DFT results

Crystal, Space group, Case, experiment, Functional, Result
Ti2Au2Cd9, I4/mmm, -, -, r²SCAN+rVV10, "spin polarization of the current (negative for minority spin) 0.0 %; rms Fermi velocity 9.05 10⁵ m/s; ωp,min over all directions 4.43 eV; electron mean free path–resistivity product λρ_0 13.4 10⁻¹⁶ Ω m²; best-axis resistivity scaling figure of merit ρ0 × λ 11.7 10⁻¹⁶ Ω m²; (ρλ)_max (worst axis) 18.9 10⁻¹⁶ Ω m²"
CeS2, Fm-3m, -, -, "r²SCAN, quasi-harmonic to first order", direction-averaged linear expansion coefficient αL(300 K) computed with the r2SCAN functional 11.6 ppm/K; linear thermal expansivity α averaged from 300 K to 1000 K using the r2SCAN meta-GGA 12.2 ppm/K; r2SCAN-calculated mean Grüneisen constant at room temperature 1.72
half-Heusler FeTiTe, -, -, -, r²SCAN+rVV10, rigidity modulus 85 GPa; E 217 GPa
Ta3HfC4, Pm-3m, -, -, r²SCAN, incompressibility 317 GPa
Zn2SeCl2, I-4m2, -, -, r²SCAN+D4, formation enthalpy -1.17 eV atom⁻¹
FrFeSn2O6, P-1, "double counting: following, kelvin: 600", -, PBEsol+DMFT at 600 K, relative DMFT spectral weight of the magnetic ions at the poorer gap edge (taken as 0 for no gap or a gap set by a wide band) 1 %
WTaC2, Imm2, -, -, SevenNet-0 (machine-learned potential), cell volume per atom 11.1 Å³/atom
β′-MgAg, -, external pressure of 15 GPa, MgAg (Pm-3m) at ambient pressure: volume 18.00 Å³/atom (diffraction), PET-MAD-S 1.6 (machine-learned potential), cell volume per atom 15.4 Å³/atom
Li2Mg3Te4, P-43m, -, -, HSEsol, E_compound − E_competing phases 19 meV/atom
antifluorite Na2S, -, external pressure of 6 GPa, Na2S (Fm-3m) at ambient pressure: volume 23.39 Å³/atom (diffraction), GGA-PBE, cell volume per atom 20.3 Å³/atom
Pd6Zn2SiP, P4mm, -, -, GGA-PBEsol, formation enthalpy -0.56 eV atom⁻¹
TiMoC, I-4m2, -, -, PET-MAD-S 1.6 (machine-learned potential), incompressibility 193 GPa